GaLi<sub>2</sub>Rh (F-43m) | HISS | calculated VBM–CBM gap 0.00 eV
Be<sub>2</sub>Hg<sub>2</sub>SeTe<sub>3</sub> (P3m1), +1.6% (10-10) biaxial strain | HSEsol | calculated minimum vertical band gap 0.170 eV
indium zinc sulfide (P2/m) | r2SCAN+rVV10 shifted to the HSE06 gap | refractive index along the b axis at 589 nm 2.54 | n at 589 nm along the indicatrix axis 22° from the crystallographic c axis 2.56 | refractive index at 589 nm for light polarized at 12° to a 2.58 [experimental value: ZnIn2S4 (R3m): refractive index 2.5 (single crystal, at 480 nm, interference fringes at 10 micrometre wavelength)]
F<sub>8</sub>K<sub>2</sub>NpTl (I-4m2) | r2SCAN | ΔH<sub>f</sub> -3.21 eV/atom
AgMgRuSi (F-43m) | LDA | calculated VBM–CBM gap 0.00 eV
CoLa<sub>4</sub>N<sub>4</sub>Pd (Cmmm) | SevenNet-0 (machine-learned potential) | polycrystalline shear modulus in the Voigt-Reuss-Hill approximation 31.65 GPa | Hill-averaged Young's modulus 86.03 GPa | Hill-averaged Poisson ratio 0.359 | polycrystalline longitudinal sound velocity 4.462 km/s | transverse wave speed c<sub>T</sub> in a polycrystalline solid 2.093 km/s | elastic-constant Debye temperature T<sub>D</sub> 268.4 K
Hf<sub>2</sub>PdSb<sub>3</sub> (P-4m2) | r2SCAN | volume-normalised absorption cross-section of a small spherical particle in water over 400–700 nm 15 μm²/μm³ | volume-normalised absorption cross-section of a small spherical particle in water over 700–1350 nm 5.4 μm²/μm³
As<sub>2</sub>Bi<sub>2</sub>Ca<sub>3</sub>Pd<sub>4</sub> (P-3m1) | r2SCAN | wavelength of the reflectance dip 420 nm | dip reflectivity R<sub>dip</sub> 39 %